{"compound": "NiMn₂V₃(PO₄)₆", "space_group": "R3", "method": "HSE06", "maximum absolute site-projected moment within Mn spheres [Bohr magnetons]": 4.36, "maximum absolute site-projected moment within Ni spheres [Bohr magnetons]": 1.73, "maximum absolute site-projected moment within V spheres [Bohr magnetons]": 0.82}
{"compound": "Cs2NaTi3F12", "space_group": "R-3m", "method": "HSE06", "maximum absolute site-projected moment within Ti spheres [Bohr magnetons]": 0.70}
{"compound": "NiSnF₄", "space_group": "C2", "method": "HSE06", "maximum absolute site-projected moment within Ni spheres [Bohr magnetons]": 1.75}
{"compound": "V₂O₂IBr", "space_group": "Pmm2", "method": "HSE06", "maximum absolute site-projected moment within V spheres [Bohr magnetons]": 1.54}
{"compound": "K₂LiTiAs₂", "space_group": "Ibam", "method": "HSE06", "maximum absolute site-projected moment within Ti spheres [Bohr magnetons]": 0.86}
{"compound": "Na6Co(SO4)4·4H2O", "space_group": "P-1", "method": "HSE06", "maximum absolute site-projected moment within Co spheres [Bohr magnetons]": 2.63}
{"compound": "MgCo₃MnO₈", "space_group": "C2", "method": "HSE06", "maximum absolute site-projected moment within Mn spheres [Bohr magnetons]": 2.65, "maximum absolute site-projected moment within Co spheres [Bohr magnetons]": 1.06}
{"compound": "Cr2VMoO6", "space_group": "R3", "method": "HSE06", "maximum absolute site-projected moment within Cr spheres [Bohr magnetons]": 2.39, "maximum absolute site-projected moment within Mo spheres [Bohr magnetons]": 1.63, "maximum absolute site-projected moment within V spheres [Bohr magnetons]": 1.57}
{"compound": "Ce₂OsRhAs₂O₂", "space_group": "P-4m2", "method": "HSE06", "maximum absolute site-projected moment within Ce spheres [Bohr magnetons]": 0.92}
{"compound": "Sr₂Co₃O₈", "space_group": "P-1", "method": "HSE06", "maximum absolute site-projected moment within Co spheres [Bohr magnetons]": 0.93, "maximum absolute site-projected moment within O spheres [Bohr magnetons]": 0.12}
{"compound": "Ca2OsIO6", "space_group": "C2/m", "method": "HSE06", "maximum absolute site-projected moment within Os spheres [Bohr magnetons]": 0.38}
{"compound": "Fe₂BP₃O₁₂", "space_group": "P6₃/m", "method": "HSE06", "maximum absolute site-projected moment within Fe spheres [Bohr magnetons]": 4.05}
{"compound": "Ba₃MnSb₂O₆", "space_group": "P-3m1", "method": "HSE06", "maximum absolute site-projected moment within Mn spheres [Bohr magnetons]": 4.21}
{"compound": "CaNi₂(VO)₂(PO₄)₄", "space_group": "Pmc2₁", "method": "HSE06", "maximum absolute site-projected moment within Ni spheres [Bohr magnetons]": 1.70}
{"compound": "Ag₃CrBr₂F₆", "space_group": "P-1", "method": "HSE06", "maximum absolute site-projected moment within Cr spheres [Bohr magnetons]": 1.69, "maximum absolute site-projected moment within Ag spheres [Bohr magnetons]": 0.39, "maximum absolute site-projected moment within Br spheres [Bohr magnetons]": 0.14}
{"compound": "SrCu3Cr4O12", "space_group": "Im-3", "method": "HSE06", "maximum absolute site-projected moment within Cr spheres [Bohr magnetons]": 2.27, "maximum absolute site-projected moment within O spheres [Bohr magnetons]": 0.11}
{"compound": "Cs₃Pa₂O₅F₂", "space_group": "I4/mmm", "method": "HSE06", "maximum absolute site-projected moment within Pa spheres [Bohr magnetons]": 0.77}
{"compound": "RbAgFeBr₅", "space_group": "C2/c", "method": "HSE06", "maximum absolute site-projected moment within Fe spheres [Bohr magnetons]": 3.92, "maximum absolute site-projected moment within Br spheres [Bohr magnetons]": 0.13}
{"compound": "InTi₄S₈", "space_group": "F-43m", "method": "HSE06", "maximum absolute site-projected moment within Ti spheres [Bohr magnetons]": 0.61}
{"compound": "LiNiF₄", "space_group": "C2/m", "method": "HSE06", "maximum absolute site-projected moment within Ni spheres [Bohr magnetons]": 0.88}
{"compound": "Rb₂CuHgF₆", "space_group": "I4/mmm", "method": "HSE06", "maximum absolute site-projected moment within Cu spheres [Bohr magnetons]": 0.81}
{"compound": "Rb₂Cu₂NiCl₆", "space_group": "P-1", "method": "HSE06", "maximum absolute site-projected moment within Ni spheres [Bohr magnetons]": 1.69}
{"compound": "Pa₄PSe₂S", "space_group": "P2/m", "method": "HSE06", "maximum absolute site-projected moment within Pa spheres [Bohr magnetons]": 0.87}
{"compound": "BaYMn2O5", "space_group": "P4/mmm", "method": "HSE06", "maximum absolute site-projected moment within Mn spheres [Bohr magnetons]": 3.69, "experiment": "BaYMn2O5 (P4/nmm): ordered moment 2.91 μB (for Mn, powder neutron diffraction)"}
{"compound": "LaNiF₅", "space_group": "C2/c", "method": "HSE06", "maximum absolute site-projected moment within Ni spheres [Bohr magnetons]": 1.75}
{"compound": "CaMnO3", "space_group": "R-3", "method": "HSE06", "maximum absolute site-projected moment within Mn spheres [Bohr magnetons]": 2.66, "experiment": "CaMnO3 (perovskite, Pnma): ordered moment 2.6 μB (for Mn, neutron diffraction)"}
{"compound": "V3MoS6", "space_group": "P6322", "method": "HSE06", "maximum absolute site-projected moment within V spheres [Bohr magnetons]": 1.37, "maximum absolute site-projected moment within Mo spheres [Bohr magnetons]": 0.69}
{"compound": "NiP4O12", "space_group": "C2/c", "method": "HSE06", "maximum absolute site-projected moment within Ni spheres [Bohr magnetons]": 0.98, "maximum absolute site-projected moment within O spheres [Bohr magnetons]": 0.36}
{"compound": "C₁₀H₁₃CuN₃O₇", "space_group": "P-1", "method": "HSE06", "maximum absolute site-projected moment within Cu spheres [Bohr magnetons]": 0.75}
{"compound": "CsKCo2Cl8", "space_group": "P-1", "method": "HSE06", "maximum absolute site-projected moment within Co spheres [Bohr magnetons]": 2.93, "maximum absolute site-projected moment within Cl spheres [Bohr magnetons]": 0.17}
{"compound": "Ni(NH₃)₂Br₂", "space_group": "C2/m", "method": "HSE06", "maximum absolute site-projected moment within Ni spheres [Bohr magnetons]": 1.63}
{"compound": "MnP₂O₆ (manganese(II) metaphosphate)", "space_group": "C2/c", "method": "HSE06", "maximum absolute site-projected moment within Mn spheres [Bohr magnetons]": 4.22}